triclinic C9H10N4O4 in P-1 / HSE06 / theoretical VBM–CBM gap 2.65 eV
L12 Ni3Ge in Pm-3m, biaxial ε∥ = -3%, (111) plane / GGA-PBEsol / theoretical VBM–CBM gap 0.00 eV
tetragonal Ga2ZnIr in P4_2/mnm / HSE06 / theoretical VBM–CBM gap 0.00 eV
rhombohedral In2Fe3S2 in R-3m / r²SCAN / theoretical VBM–CBM gap 0.00 eV
tetragonal Al2ZnTa in I-4m2 / HSE06 / theoretical VBM–CBM gap 0.00 eV
cubic CoNbSi in F-43m / HSE06 / theoretical VBM–CBM gap 1.57 eV
monoclinic Ni2Fe3Mo5 in Cm, at a pressure of 10 GPa / HSE06 / theoretical VBM–CBM gap 0.00 eV
hexagonal Lu2Cl3I3 in P-6 / HSE06 / theoretical VBM–CBM gap 3.02 eV
monoclinic KrF3 in P2_1/c, at a pressure of 1.5 GPa / MN15 / theoretical VBM–CBM gap 6.61 eV
monoclinic AuLi5O4 in C2/m / PBE0 / theoretical VBM–CBM gap 4.77 eV
chalcopyrite AlCuS2 / DD-r2SCANH with spin-orbit coupling / theoretical VBM–CBM gap 3.47 eV; vs experiment: band gap 3.49 eV (chalcopyrite, 300 K, direct, electroreflectance)
CoB in P-6m2, on the lattice of RuB / HSE06 / theoretical VBM–CBM gap 0.00 eV; vs experiment: unstrained CoB (Pnma): band gap 0 eV (a metal, no gap)
C14H14N2O4 in P-1 / HSE06 / theoretical VBM–CBM gap 4.30 eV
rhombohedral InScNa2Cl6 in R3, +1.5% [1-100] uniaxial strain / r²SCAN / theoretical VBM–CBM gap 2.80 eV
Mo2RhCo in I4/mmm / r2SCAN+rVV10 / theoretical VBM–CBM gap 0.00 eV
tetragonal CdHgC4N4S4 in I-4 / HSE06 / theoretical VBM–CBM gap 3.60 eV; vs experiment: band gap 3.27 eV
monoclinic PbK2Cl4 in C2/m / HSE06 / theoretical VBM–CBM gap 4.40 eV
monoclinic V2Sr2O7 in C2/m / PBEsol0 / theoretical VBM–CBM gap 5.63 eV; vs experiment: V2Sr2O7 (P-1): band gap 2.97 eV (powder, UV-visible absorption edge)
CuAlGeS4 in I-4 / r²SCAN / theoretical VBM–CBM gap 2.02 eV
monoclinic CdSbAt in P2_1/m / r2SCAN+rVV10 / theoretical VBM–CBM gap 0.40 eV
orthorhombic Sn2F3Br in Cmcm, using the Sn2F3I cell parameters / r²SCAN / theoretical VBM–CBM gap 3.10 eV
monoclinic HgTl2Rb2Br6 in C2/m / HSE06 / theoretical VBM–CBM gap 2.76 eV
Al2BAs3 in P3m1, +1% uniaxial strain along [0001], other dimensions held / HSEsol / theoretical VBM–CBM gap 1.16 eV
monoclinic Ru2Ca2Si2B in C2/m / r²SCAN / theoretical VBM–CBM gap 0.00 eV
rhombohedral Mo15Se19 in R-3c / HSE06 / theoretical VBM–CBM gap 0.00 eV
hexagonal LuNaTe2 in P6_3/mmc / HSE06 / theoretical VBM–CBM gap 1.90 eV
tetragonal Sn3HfO8 in P-4m2, -1.5% [001] uniaxial strain, lateral dimensions fixed / DD-r2SCANH / theoretical VBM–CBM gap 5.39 eV
monoclinic ScAcNa2Te4 in P2/m / HSE06 / theoretical VBM–CBM gap 1.81 eV
Cd2Be4Se3Te3 in P3m1, +2.4% biaxial strain in the (0001) plane / PBEsol+D3(BJ) / theoretical VBM–CBM gap 0.60 eV
KNp2Br6 in C2/m / HSE06 / theoretical VBM–CBM gap 1.20 eV
alpha-N in Pa-3 / r2SCAN50 / theoretical VBM–CBM gap 13.55 eV; vs experiment: N2 (Pa-3): optical gap 8.5 eV (film, 6 K, VUV absorption)
orthorhombic Am3AlS6 in Cmc2_1 / HSE06 / theoretical VBM–CBM gap 1.60 eV